{"compound": "L12 Mn3Ge", "space_group": "Pm-3m", "system": "-1% biaxial strain in the (001) plane", "method": "PET-OMat-S (machine-learned potential)", "lowest zone-center optical phonon frequency (negative if imaginary) [1/cm]": 197.2}
{"compound": "YCu2As2", "space_group": "P-3m1", "method": "PET-OMat-S (machine-learned potential)", "lowest zone-center optical phonon frequency (negative if imaginary) [1/cm]": 72.24}
{"compound": "Al3GaInN5", "space_group": "Imm2", "system": "lattice parameters set to Sc3GaInN5 values", "method": "PBEsol", "lowest zone-center optical phonon frequency (negative if imaginary) [1/cm]": -219.9, "average high-frequency dielectric constant": 8.168, "n_∞ (orientational average)": 2.858}
{"compound": "LaPdHgGa2", "space_group": "I-4m2", "method": "SevenNet-l3i5 (machine-learned potential)", "lowest zone-center optical phonon frequency (negative if imaginary) [1/cm]": 21.89}
{"compound": "In2Ni2Sb", "space_group": "P-3m1", "method": "MACE-MPA-0 (machine-learned potential)", "lowest zone-center optical phonon frequency (negative if imaginary) [1/cm]": 86.22}
{"compound": "AlLiScSn", "space_group": "Pmmm", "method": "HSE06", "lowest zone-center optical phonon frequency (negative if imaginary) [1/cm]": 138.9}
{"compound": "Hg2Cd3S4Se", "space_group": "R3m", "system": "+2% biaxial strain in the (0001) plane", "method": "PBEsol", "lowest zone-center optical phonon frequency (negative if imaginary) [1/cm]": 21.38}
{"compound": "InO (indium monoxide)", "space_group": "Immm", "method": "r2SCAN", "lowest zone-center optical phonon frequency (negative if imaginary) [1/cm]": 136.4, "average κ_L at 300 K [W m-1 K-1]": 23.77, "direction-averaged lattice contribution to the thermal conductivity at 300 K with every element isotopically pure [W m-1 K-1]": 23.80}
{"compound": "GaIn5Rh4Ru2", "space_group": "I4mm", "system": "uniaxial strain ∥ [110]: +2%", "method": "PET-MAD-S 1.6 (machine-learned potential)", "lowest zone-center optical phonon frequency (negative if imaginary) [1/cm]": 62.24}
{"compound": "BaAl2O4", "space_group": "P6322", "system": "-1.5% uniaxial strain along [1-100]", "method": "PET-MAD-S 1.6+D3(BJ) (machine-learned potential)", "lowest zone-center optical phonon frequency (negative if imaginary) [1/cm]": 75.45}
{"compound": "LuSb2O4Cl", "space_group": "P4/mmm", "method": "PBEsol", "lowest zone-center optical phonon frequency (negative if imaginary) [1/cm]": 75.10}
{"compound": "CdNa2SnTe4", "space_group": "I-4", "method": "PBEsol", "lowest zone-center optical phonon frequency (negative if imaginary) [1/cm]": 21.29}
{"compound": "B4P3Sb", "space_group": "Amm2", "method": "PET-MAD-S 1.6+D3(BJ) (machine-learned potential)", "lowest zone-center optical phonon frequency (negative if imaginary) [1/cm]": 133.5, "average κ_L at 300 K [W m-1 K-1]": 171.3, "direction-averaged lattice contribution to the thermal conductivity at 300 K with every element isotopically pure [W m-1 K-1]": 194.6}
{"compound": "AlAs2In3Sb2", "space_group": "P3m1", "system": "uniaxial strain ∥ [0001]: -2%", "method": "GAM", "lowest zone-center optical phonon frequency (negative if imaginary) [1/cm]": 30.29}
{"compound": "Ba2Ga3Si", "space_group": "P6/mmm", "system": "-1% biaxial strain parallel to (11-20)", "method": "PET-OMat-S (machine-learned potential)", "lowest zone-center optical phonon frequency (negative if imaginary) [1/cm]": 61.87}
{"compound": "Ba3Cl3P", "space_group": "Pm-3m", "method": "PET-OMat-S (machine-learned potential)", "lowest zone-center optical phonon frequency (negative if imaginary) [1/cm]": 47.48, "average κ_L at 300 K [W m-1 K-1]": 2.185, "direction-averaged lattice contribution to the thermal conductivity at 300 K with every element isotopically pure [W m-1 K-1]": 2.192}
{"compound": "Al9Ni2Sr", "space_group": "P6/mmm", "method": "PBEsol", "lowest zone-center optical phonon frequency (negative if imaginary) [1/cm]": 56.56}
{"compound": "cubic titanium carbide", "system": "uniaxial strain ∥ [111]: +2%, transverse dimensions constant", "method": "r2SCAN", "lowest zone-center optical phonon frequency (negative if imaginary) [1/cm]": 485.0}
{"compound": "Al2As3In", "space_group": "Imm2", "system": "-3.6% biaxial strain parallel to (001)", "method": "r2SCAN", "lowest zone-center optical phonon frequency (negative if imaginary) [1/cm]": 65.69, "average κ_L at 300 K [W m-1 K-1]": 25.77, "direction-averaged lattice contribution to the thermal conductivity at 300 K with every element isotopically pure [W m-1 K-1]": 25.82}
{"compound": "IrZr2", "space_group": "I4/mcm", "system": "sheared by +1.5% between the [100] and [001] axes", "method": "HSE06", "lowest zone-center optical phonon frequency (negative if imaginary) [1/cm]": 87.16}
{"compound": "Cu2O2ScTe2Y", "space_group": "P4mm", "method": "r2SCAN+D3(BJ)-ATM", "lowest zone-center optical phonon frequency (negative if imaginary) [1/cm]": 51.46, "average high-frequency dielectric constant": 9.276, "n_∞ (orientational average)": 3.046}
{"compound": "chalcopyrite MgSiP2", "space_group": "I-42d", "system": "+0.75% shear strain between [100] and [001]", "method": "r2SCAN", "lowest zone-center optical phonon frequency (negative if imaginary) [1/cm]": 132.5, "average high-frequency dielectric constant": 7.716, "n_∞ (orientational average)": 2.778, "experiment": "unstrained MgSiP2 (I-42d): electronic permittivity 7.622 (single crystal, along c, ellipsometry)"}
{"compound": "N2Zr3", "space_group": "R-3m", "system": "at p = 4.5 GPa", "method": "HSE06", "lowest zone-center optical phonon frequency (negative if imaginary) [1/cm]": 103.3}
{"compound": "In2MgO6Zn2", "space_group": "R3m", "system": "+2% biaxial strain in (11-20), no Poisson relaxation", "method": "PBEsol", "lowest zone-center optical phonon frequency (negative if imaginary) [1/cm]": 55.06}